Computed values

According to DFT-r2SCAN, tetragonal GdLuCu2O2S2 (P4mm) has an EFG V_zz (O) of -1.18 ×10²¹ V/m², an oxygen electric field gradient (EFG) asymmetry parameter of 0.97, an O NQCC (absolute value) of 0.733 MHz and a highest ν_NQR(O) of 0.195 MHz.
According to BEEF-vdW, monoclinic VNO2F6 (C2/m) has a V/N of 14 Å3/atom.
At the DFT-r2SCAN level, BaNbS3 (P63/mmc) (remark: metallic, and in good metals electrons carry most of the heat) shows a Pugh ratio (K/G) of 4.09, a speed of longitudinal sound waves of 3.92 km/s, a transverse elastic wave velocity v_t of 1.69 km/s, a mean sound velocity v_m of 1.90 km/s, a Debye temperature of 197 K and a κ_min of 0.49 W/(m·K).
According to PET-OMAD-S (machine-learned potential), cubic Ca3InO (Pm-3m) has an aggregate compressional wave velocity V_P of 5.115 km/s, a shear sound speed (polycrystalline) of 3.019 km/s and a Debye temperature from elastic wave velocities of 353.6 K.
According to r2SCAN+rVV10, hexagonal BaAgAs (P6_3/mmc) has a total magnetic moment per atom of 0.0 μB/atom.
According to DFT-r2SCAN, a neutral Cu vacancy in Cu4I3Cl (P-43m) (32-atom cell) has a mean outward displacement of first-shell atoms from the defect site of -0.006 angstrom and a maximum host-atom displacement of 0.175 angstrom.
At the DFT-HSE06 level, Br on S's site in YPS (Pnma) (site 4c at 0.49 0.25 0.69) shows an ε(+1/0) − E_v of 0.89 eV and an E_c − ε(+1/0) of 0.01 eV.
According to DFT-r2SCAN, ThRu (Cmcm) has a L* (CIELAB colour) of 81, a CIELAB a* (+ red, − green) of 0.00, a b* (CIELAB color) of 1 and a chroma (C*_ab) of 1.
According to r2SCAN+rVV10, amorphous Zn54Ge26W20 oxide (remark: a learned potential made the glass) has a density ρ of 5.53 g/cc.
According to DFT-HSE06, tetragonal YRh5SnP2 (P4/mmm) has a calculated E_g^SOC of 0.00 eV.
At the DFT-r2SCAN level, tetragonal Au2AgAl (P4/mmm) shows a N_5d(E_F) of Au in states/(eV·Au atom) of 0.072, a N_4d(E_F) of Ag in states/(eV·Ag atom) of 0.044 and a N_3p(E_F) of Al in states/(eV·Al atom) of 0.27.
At the DFT-r2SCAN level, Nd4Ge3S12 (R3c) shows a bulk modulus B_0 of 56 GPa.
At the GFN1-xTB (tight binding) level, trigonal Ti2CN (P3m1) shows a ΔE relative to the P-3m1 ordered structure (33% unlike pairs) of -2.429 meV atom⁻¹.
At the vdW-DF2 level, Mo2VSe2Te4 (P3m1) (+2% biaxial strain in the (0001) plane) shows a highest spin moment of any atom of 1.299 μ_B, an E_strained − E_unstrained of 6.685 meV atom⁻¹ and an average of the two in-plane principal stresses (tension taken as positive) of 1.791 GPa.
According to DFT-r2SCAN, Mn7Ge4 (P63/mmc) has a formation energy of -0.1 eV/atom.
At the r2SCAN+DMFT at 600 K with a fixed double counting, paramagnetic level, L10 FePd (P4/mmm) shows a calculated paramagnetic-phase band gap from dynamical mean-field theory of 0.0 eV, a maximum root-mean-square z component of the instantaneous local moment in DMFT of 2.88 μ_B and a largest dynamically screened local magnetic moment along a single axis in the paramagnetic phase (DMFT) of 2.71 μ_B.
At the DFT-r2SCAN level, NbVO5 (Pnma) shows a bulk modulus of 115 GPa.
According to r2SCAN+rVV10, a film of LaZn5(0001) [P6/mmm] on Mo2GaC(0001) [P6_3/mmc] has a work of interfacial separation of 4.32 J m-2, a shortest nearest-neighbor distance across the interface of 2.68 angstrom and a work function difference (LaZn5 minus Mo2GaC) of 0.06 eV.
At the DFT-r2SCAN level, cubic Mn2GaS4 (Fd-3m) shows an ε_2 at 0.5 eV excluding the intraband (Drude) term of 23, an ε_2 at 0.75 eV excluding the intraband (Drude) term of 10, an ε_2 at 1 eV excluding the intraband (Drude) term of 3.4, an ε_2 at 1.25 eV excluding the intraband (Drude) term of 1.9, an ε_2 at 1.5 eV excluding the intraband (Drude) term of 5.3 and an ε_2 at 2 eV excluding the intraband (Drude) term of 0.99.
At the r2SCAN+D3(BJ) level, the point defect Al_Ge (next to 2 S and 4 Se) in monoclinic ordered Sn0.5Ge0.5S0.25Se1.75 (Pm) (1 out of 4) (remark: doubtful: it relaxed to a cell whose proportions differ from the given one's by over 8%) shows a substitution energy of -1.5 eV.
Measurements on MgGeO3 (Pbca) find an optical gap of 5.68 eV (polycrystal, 295 K, diffuse reflectance). At the DFT-HSE06 level, rhombohedral MgGeO3 (R32) shows a calculated energy gap of 5.0 eV.
At the r2SCAN with HSE06 band edges level, the point defect C_P in cubic ordered Ga0.25Al0.75P (P-43m) (in the growth environment that most promotes this defect) shows a midgap formation energy of 1.22 eV.
At the DFT-r2SCAN level, monoclinic KAl2O2(PO4) (C2/c) shows a conduction-band density-of-states effective mass of 0.48 m₀, an effective density of states in the conduction band at 300 K of 8.4e+18 cm^-3, a spacing of the two lowest CBs of 2.24 eV, an effective mass of holes of 7.3 m₀, a m*_DOS,h of 6.5 m₀ and a valence band effective density of states N_v at 300 K of 4.1e+20 cm^-3.
At the DFT-PBEsol level, monoclinic MoV2N (C2/m) shows a bulk modulus B_0 of 261 GPa.